Simulation summary

Calculations on HfRuTi2N4 (P4mm) with SevenNet-0 (machine-learned potential) (remark: doubtful: it relaxed to a cell whose proportions differ from the given one's by over 8%) yield a lowest ω<sub>opt</sub>(Γ) (< 0 if imaginary) of 45.08 cm-1.
With r2SCAN+D4, we obtain for AsI<sub>3</sub> (arsenic triiodide) (P6<sub>3</sub>/mmc, hexagonal) a theoretical density of 4.15 g/cc and an E<sub>compound</sub> − E<sub>competing</sub> phases of 218 meV atom⁻¹. Experimentally, AsI3 (hexagonal, R-3) has a density of 4.73 g/cm³ (298 K).
Calculations on CaBe<sub>2</sub>Al<sub>2</sub>P<sub>4</sub> (P-3m1, trigonal) with DFT (r2SCAN) yield a formation energy per atom of -0.7 eV per atom.
Calculations on the (100) surface of LiCoAs (P4/nmm) (7.5 Å film) with r2SCAN+rVV10 (remark: doubtful: it includes the strain energy of another functional's geometry) yield a specific surface energy of 1.4 J/m².
With DFT-PBEsol, we obtain for MgZnO<sub>2</sub> (R3m, rhombohedral) (+0.75% (0001) biaxial strain) a lowest ω<sub>opt</sub>(Γ) (< 0 if imaginary) of 117.5 cm-1.
Calculations on Sc<sub>5</sub>Rh (Cmcm, orthorhombic) with DFT-PBE yield a V/N of 22 Å³ per atom.
With DFT-PBEsol, we obtain for quartz (silica) (P3<sub>1</sub>21, trigonal) (-1.2% (0001) biaxial strain) a V/N of 13 Å³ per atom. Measurements on unstrained SiO2 (P3221) find a volume of 12.55 Å³/atom (diffraction).
Calculations on Zn<sub>4</sub>TeSe<sub>3</sub> (P-43m, cubic) with DFT (LDA) yield a birefringence Δn (n<sub>e</sub> − n<sub>o</sub>) of 0.000.
With hybrid DFT (HSE06), we obtain for KAcS<sub>2</sub> (R-3m, rhombohedral) a calculated energy band gap of 3.8 eV.
With DFT (r2SCAN), we obtain for SrCaTiO4 (I4mm) a net magnetic moment μ of 0.0 μ_B/atom.
Calculations on tetragonal Cs5TbAu2 (P4/nmm) with a learned potential, on a structure that the potential relaxed and DFT didn't yield an equilibrium volume V<sub>0</sub> from ML force field relaxation only (no DFT relaxation) of 71.65 Å³ per atom, an E<sub>f</sub> (MLIP energy and geometry, not DFT-relaxed) of -0.166 eV per atom and a machine-learned force field energy above the hull of competing phases (MLFF-optimised geometry, not optimised by DFT) of 127 meV atom⁻¹.
With r2SCAN+U, we obtain for CaCo<sub>3</sub>O<sub>5</sub> (Cmcm, orthorhombic) a calculated minimum direct band gap of 1.03 eV.
With the learned potential PET-MAD, at its own relaxed structure and not DFT's, we obtain for CaBeO<sub>4</sub>H<sub>4</sub> (Cc, monoclinic) a MLIP-relaxed volume of 8.17 Å³ per atom, a formation energy from geometry optimization with a machine learning interatomic potential alone of -1.877 eV per atom and a ML-potential energy above competing phases at the potential's own optimised structure of 49 meV atom⁻¹.
Calculations on spinel Co2TiO4 (Fd-3m) with hybrid DFT (HSE06) yield a calculated energy band gap of 3.4 eV.
Calculations on Cu<sub>3</sub>PS<sub>4</sub> (copper thiophosphate) (Pmn2<sub>1</sub>, orthorhombic) (strained +6.75% in shear between [100] and [001]) with DFT-PBEsol (remark: doubtful) yield a static ε<sub>r</sub> of 12.
Calculations on BaSr2TeO6 (R3) with HSEsol yield a net magnetic moment μ of 0.0 μ_B/atom.
Calculations on Be<sub>2</sub>VO<sub>3</sub>F<sub>3</sub> (C2, monoclinic) with DFT (r2SCAN) yield a static ε<sub>r</sub> of 5.
Calculations on F/3C-SiC(111) (Si face) with LDA (remark: counted from the hydrogen-terminated face) yield a surface stress increment of 0.142 N/m.
Calculations on Li3CaMnN3 (R-3) with DFT-PBE yield a maximum on-site magnetic moment of 1.33 Bohr magnetons, a J<sub>s</sub> of 0.00 T and a magnetic energy difference ΔE = E<sub>other</sub> − E<sub>FM</sub> (lowest-energy other order) of -123 meV per magnetic atom.
With DFT (r2SCAN), we obtain for Na<sub>2</sub>MgFeF<sub>6</sub> (C2/m, monoclinic) (remark: the magnetic order is undecided) a maximum on-site magnetic moment of 3.44 Bohr magnetons, a J<sub>s</sub> of 0.41 T and a magnetic energy difference ΔE = E<sub>other</sub> − E<sub>FM</sub> (lowest-energy other order) of 0.0 meV per magnetic atom.
With DFT (r2SCAN), we obtain for Cs3CuZrS4 (P21) a V/N of 34 Å³ per atom.
Calculations on Co<sub>2</sub>CrO<sub>6</sub> (P-31m, trigonal) with r2SCAN+rVV10 yield a V/N of 10 Å³ per atom.
Calculations on Hf<sub>2</sub>Ni<sub>3</sub>Si<sub>8</sub> (Amm2, orthorhombic) with DFT (r2SCAN) yield a V/N of 14 Å³ per atom.
With DFT-PBE, we obtain for Sr<sub>2</sub>Hf<sub>7</sub>O<sub>16</sub> (R-3, rhombohedral) (-2.25% (0001) biaxial strain) a strain component in the direction normal to (0001) of 1.756 %.